Simulation summary

Within r²SCAN, Nb6CP2 (C2/m) is found to have a bare conduction-electron plasma energy E_p of 3.93 eV, a minimum unscreened plasma energy over polarizations of 3.66 eV, a first (lowest) plasmon energy of 20.85 eV, a solar absorptance of an opaque sample of 41 %, a light transmittance τ_v of a 10 nm layer of 19 % and a width of the energy range where the principal components of Re ε differ in sign of 0.00 eV.
Y4NiCr3O12 (P-1) was studied in r2SCAN+U shifted to the HSE06 gap, where its calculated absorption onset relative to the band gap equals 0.02 eV, its direct optical absorption onset E_onset at 10 μm⁻¹ equals 4.79 eV, its direct absorption coefficient at 589 nm equals 3.4 per μm and its maximum theoretical PV efficiency for a 0.5-micrometer-thick absorber (direct absorption only) equals 29.5 %.
Within r²SCAN, Y2Ni3ZnSi4 (P-4m2) is found to have a closest Ni–Si contact distance of 2.28 Å, a closest Zn–Si contact distance of 2.42 Å and a closest Y–Si contact distance of 3.00 Å.
Cu5Au6As (Immm) was studied in r²SCAN, where its calculated E_gap equals 0.00 eV.
Within HSE, NiPd3In2 (P-3m1) is found to have a lowest zone-center optical phonon frequency (negative if imaginary) of 64.60 cm⁻¹.
Within r²SCAN, IrRh6In (P4/mmm) (+3% uniaxial strain along [001], other dimensions held) is found to have a density of states within about 0.2 eV of the Fermi energy of 0.897 states/eV per atom, an E(ε) − E(0) of 13.31 meV atom⁻¹ and a uniaxial tensile stress (negative in compression) of 9.792 GPa.
Within HSE, InAl4N5 (Cmc21) is found to have a formation energy from the elements of -1.17 eV per atom.
Within GGA-PBE, Bi2ZnB2O7 (Pba2) is found to have a lattice constant b of 11.134 Å and a c lattice constant of 4.954 Å. In the lab, Bi2ZnB2O7 (Pba2) shows a = 10.823, b = 11.016, c = 4.884 Å (293 K, diffraction, on the paper's own axes).
Within r²SCAN, SrMg3Sn2 (C2/m) is found to have a DOS at the Fermi level of 0.26 per eV per atom.
Within r2SCAN+rVV10, Al2O3-TiO2-Ta2O5 glass (23 mol% TiO2 and 4.4 mol% Ta2O5, balance Al2O3) (remark: a learned potential made the glass) is found to have an average Born effective charge of Al of 2.91 e, an average Born effective charge of O of -1.98 e, an average Born effective charge of Ta of 5.26 e and an average Born effective charge of Ti of 4.24 e.
Within r²SCAN, CaYPt2 (Amm2) is found to have an electronic density of states N(E_F) with SO coupling of 0.45 per eV per atom and a spin-orbit-corrected cohesive energy E_coh of 5.22 eV per atom.
Within r2SCAN+U, KTl2VF6 (P21/c) is found to have an effective density of states in the valence band at 300 K of 1.1e+21 cm⁻³, a spacing between the uppermost valence band and the next one of like spin of 0.00 eV and a separation of the valence-band edges of the two spin channels of 2.30 eV.